Computed values

When Na3AsO3S in R3c is calculated with r2SCAN+SOC, the SOC-induced valence-band spin splitting is 0.00 meV and the conduction-electron spin splitting is 0.00 meV.
We ran r²SCAN on C4HfZr3 in Pm-3m and found that its B_0 is 234 GPa.
We ran HSE on CdZn3O4 in P3m1 and found that its calculated E_g^dir is 1.71 eV. In the lab, CdZn3O4 (alloy, P63mc) shows a band gap of 2.46 eV (film, near-band-edge luminescence).
We ran HSE on BCaO4Sc(210) surface in Pnma (terminated by 3 O, with OB beneath, from the bulk band edges) and found that its E_vac − E_CBM is 0.66 eV.
We ran r2SCAN+U on Cr5Mn3O16 in Cm and found that its mean Mn Bader volume is 6.8 Å3, its mean Cr Bader volume is 6.9 Å3 and its mean O Bader volume is 12.0 Å3.
When Al2CuPd in P4/mmm is calculated with GGA-PBEsol, the calculated E_g is 0.00 eV.
We ran r²SCAN on GeHf2 in I4/mcm and found that its unscreened Drude plasma energy is 3.82 eV, its smallest principal Drude plasma energy ħω_p is 2.87 eV, its solar absorptance of an opaque sample is 48 %, its fraction of daylight transmitted by a 10-nm-thick film is 29 % and its average interband contribution to Im(ε) in the 800–2500 nm range is 22.
We ran r²SCAN on N4P2Yb in Cc and found that its m*_DOS (electrons) is 1.5 m_0, its CB effective density of states at 300 K is 4.6e+19 cm^-3, its energy of the next conduction band above the lowest one is 0.02 eV and its E(VB) − E(VB−1) is 0.00 eV.